Calculated properties

When triclinic C10H9BrN2O3 [P-1] is calculated with r²SCAN+rVV10, the m_e* is 6.90 m_e.
We ran r²SCAN on ZnO [Pnma] and found that its m_e* is 0.22 m_e. When ZnO (P63mc) is measured, the electron mass is 0.24 mₑ.
We ran r²SCAN on PbCl2-type thorium dioxide and found that its m_e* is 1.80 m_e.
When triclinic Lu11Y5O24 [P1] is calculated with r²SCAN, the m_e* is 0.49 m_e.
We ran r²SCAN on monoclinic CePuO5 [C2/c] and found that its m_e* is 11.00 m_e.
When tetragonal YPS4 (yttrium thiophosphate) [I41/acd] is calculated with r²SCAN, the m_e* is 1.90 m_e.
When trigonal PbBeZn2Te4 [P3m1] is calculated with BEEF-vdW, the m_e* is 0.78 m_e.
We ran r²SCAN+D4 on Ba4Tl3InBi4 [Cm] (remark: doubtful) and found that its m_e* is 0.27 m_e.
When BeCd3S2Te2 [Cm] is calculated with r²SCAN, the m_e* is 0.15 m_e.
We ran r²SCAN on NaReF8 [P4/nmm] and found that its m_e* is 9.60 m_e.
When LiSr2AuO4 [P4/mmm] (+2% biaxial strain in the (001) plane) is calculated with HSE, the m_e* is 0.88 m_e.
We ran r²SCAN+rVV10 on triclinic CuGaBrCl3 [P1] and found that its m_e* is 0.50 m_e.
When CsAuC2 [P4/mmm] is calculated with r²SCAN, the m_e* is 0.43 m_e.
We ran r²SCAN on Rb2TlGaF6 [Fm-3m] and found that its m_e* is 0.80 m_e.
We ran r²SCAN+U on trigonal RbCoTeO6 [P312] and found that its m_e* is 7.60 m_e.
When monoclinic C20H10Cl2N2 [C2/c] is calculated with r²SCAN+rVV10, the m_e* is 3.30 m_e.
When orthorhombic RbSeF5 [Pnma] is calculated with r²SCAN, the m_e* is 1.30 m_e.
We ran GGA-PBEsol on monoclinic Sc4SiO8 [C2/m] and found that its m_e* is 2.34 m_e.
When SrLa2TiN4 [Cmcm] is calculated with r²SCAN, the m_e* is 0.59 m_e.
We ran r²SCAN on pyrochlore lutetium titanate and found that its m_e* is 1.40 m_e.
When monoclinic Cd4Hg2Se4TeS [Cm] is calculated with EV93, the m_e* is 0.07 m_e.
We ran HSE on orthorhombic CaH4O2BrCl [Imm2] and found that its m_e* is 0.46 m_e.
When cubic Cs2TlRuF6 [Fm-3m] is calculated with r²SCAN, the m_e* is 38.00 m_e.
When Ca2MgV2O8·2H2O [P-1] is calculated with r²SCAN, the m_e* is 5.40 m_e.